KMnF4·H2O (C2/c), (10-1) surface, ending in H over HO, from the bulk band edges
functional: HSE06
conduction band minimum below the vacuum level: 3.8 eV

SnZnS₂, indium replacing zinc in a sheet, 1 in 8
functional: HSE12
remark: doubtful
conduction band minimum below the vacuum level: 4.3 eV

BiScMoO₆(0001) surface (P-31c, No. 163), a half layer of Bi termination above 3 O, from the bulk band edges
functional: HSE06
conduction band minimum below the vacuum level: 3.7 eV

SrAs₂O₆(10-11) surface (P-31m, No. 162), 2 O termination above As, from the bulk band edges
functional: HSE06
conduction band minimum below the vacuum level: 3.2 eV

TiSn₄Se₁₀, ultrathin sheet
functional: LDA
conduction band minimum below the vacuum level: 5.8 eV

TiO₂(001) surface (Pnma, No. 62), 13.6 Å film
functional: HSEsol
conduction band minimum below the vacuum level: 3.6 eV
measured: TiO2 (phase not stated): surface electron affinity = 4.2 eV (approximate, solar cell photoanode)

PbSb2O6-type CaSb₂O₆(0001) surface, a half layer of Ca termination above 3 O, from the bulk band edges
functional: r2SCAN
conduction band minimum below the vacuum level: 2.2 eV

BaCF(010) surface (C2/m, No. 12), 8.7 Å film
functional: r2SCAN
conduction band minimum below the vacuum level: 0.9 eV

ScAlN₂(110) surface (Pmc2₁, No. 26), ScAlN₂ termination above ScAlN₂, from the bulk band edges
functional: HSE06
conduction band minimum below the vacuum level: 0.8 eV

In₂MoO₆(110) surface (P4₂/mnm, No. 136), O termination above 2 O, from the bulk band edges
functional: r2SCAN
conduction band minimum below the vacuum level: 6.2 eV

InAs(001) surface (P4₂/mnm, No. 136), 6.5 Å film
functional: r2SCAN
conduction band minimum below the vacuum level: 4.6 eV
measured: InAs (F-43m): surface electron affinity = 4.9 eV

Sr₃SiO₅(100) surface (I4/mcm, No. 140), Sr termination above 2 O, from the bulk band edges
functional: HSE06
remark: The ionisation energy lies outside the usual range, so it may be wrong
conduction band minimum below the vacuum level: -3.2 eV

La₂NiO₄(103) surface (I4/mmm, No. 139), a half layer of O termination above O and La, from the bulk band edges
functional: r2SCAN+U
conduction band minimum below the vacuum level: 2.9 eV

CsTmZnTe₃(011) surface (Cmcm, No. 63), Zn termination above Te, from the bulk band edges
functional: HSE06
remark: 4f levels left out
conduction band minimum below the vacuum level: 3.0 eV

CoGe(101) surface (Pnma, No. 62), Ge termination above Ge and 2 Co, from the bulk band edges
functional: r2SCAN
conduction band minimum below the vacuum level: 4.8 eV

RbKMnF₆(110) surface (F-43m, No. 216), 5.9 Å film
functional: PBEsol
conduction band minimum below the vacuum level: 4.4 eV